Calculated properties

At the GGA-PBEsol level, VCr7 (space group P4/mmm) shows a bulk modulus of 272 GPa.
According to GGA-PBEsol, Os3Ti2Zr (space group P-3m1) has a bulk modulus of 250 GPa.
According to r²SCAN, VGdB4 (space group Pbam) has a bulk modulus of 209 GPa.
At the r²SCAN level, InZn4Au3Sr2 (space group P-4m2) shows a bulk modulus of 68 GPa.
According to r²SCAN, AlBiBa2O6 (space group P6_3mc) has a bulk modulus of 133 GPa.
According to PET-OMat-S (machine-learned potential), Au2PdCoFe4 (space group I4/mmm) has a bulk modulus of 140 GPa.
According to r2SCAN+D4, cubic BaF2 (space group Fm-3m) has a bulk modulus of 62 GPa. Experimentally, BaF2 (Fm-3m) has a bulk modulus of 58.1 GPa (298 K, ultrasonic pulse superposition).
At the GGA-PBEsol level, VSeS (space group Imma) shows a bulk modulus of 71 GPa.
According to optB88-vdW, GaSBr (space group Pmn2_1) has a bulk modulus of 21 GPa.
At the r²SCAN level, Sr2Ni3PdAs4 (space group P-4m2) shows a bulk modulus of 100 GPa.
At the PET-MAD-S 1.6 (machine-learned potential) level, Hg2Mg2S3Te (space group R3m) shows a bulk modulus of 49 GPa.
According to r²SCAN, CoBiSe2 (space group R-3m) has a bulk modulus of 77 GPa.
At the r2SCAN+rVV10 level, LaPTe (space group Pnma) shows a bulk modulus of 54 GPa.
At the r²SCAN level, TiNbAlC (space group P-6m2) shows a bulk modulus of 169 GPa. As measured, TiNbAlC (alloy, P63/mmc) has a bulk modulus of 183 GPa (synchrotron XRD in diamond anvil cell).
According to r²SCAN, RbGe3NbO9 (space group P-6c2) has a bulk modulus of 70 GPa.
At the r2SCAN+rVV10 level, ThSe3 (thorium triselenide) (space group P2_1/m) shows a bulk modulus of 32 GPa.
At the r²SCAN level, In3Pd3Mg (space group R-3m) shows a bulk modulus of 106 GPa.
According to r²SCAN, Sc4PN2 (space group Cmcm) has a bulk modulus of 144 GPa.
According to r²SCAN, tetragonal spinel magnesium manganite has a bulk modulus of 144 GPa. In experiments on MgMn2O4 (tetragonal spinel, I41/amd), the bulk modulus is 155.1 GPa (high-pressure synchrotron powder XRD).
According to r²SCAN, Rh6MgSiAs3 (space group P-6m2) has a bulk modulus of 199 GPa.
According to r²SCAN, Tb3Al2 (space group P42/mnm) has a bulk modulus of 61 GPa.
According to GGA-PBEsol, TiNbN (space group P31m) has a bulk modulus of 247 GPa.
At the r²SCAN level, Sn4In4Ag (space group I-42m) shows a bulk modulus of 50 GPa.
At the r²SCAN level, SnDyGe (space group Cmcm) shows a bulk modulus of 72 GPa.
At the r²SCAN level, InPtRh2B (space group P4/mmm) shows a bulk modulus of 211 GPa.
According to r²SCAN, Al2ZnMn2Mo2B2 (space group Cmmm) has a bulk modulus of 152 GPa.
At the PET-OMAD-S (machine-learned potential) level, Al5GaP3As3 (space group P3m1) shows a bulk modulus of 74 GPa.
According to r²SCAN, NbTaCu6S8 (space group P-4m2) has a bulk modulus of 43 GPa.
At the r²SCAN level, Li2BeSiO4 (lithium beryllium silicate) (space group Pc) shows a bulk modulus of 116 GPa.
According to GGA-PBEsol, BaPdAs (space group P-6m2) (on the lattice of LiBaAs) has a bulk modulus of 54 GPa.
At the BEEF-vdW, under hydrostatic pressure level, hausmannite (trimanganese tetraoxide) shows a bulk modulus of 105 GPa. Measurements on it find a bulk modulus of 132.6 GPa (synchrotron X-ray diffraction to 7.2 GPa).
According to GGA-PBEsol, ScPdCu (space group Cmcm) has a bulk modulus of 128 GPa.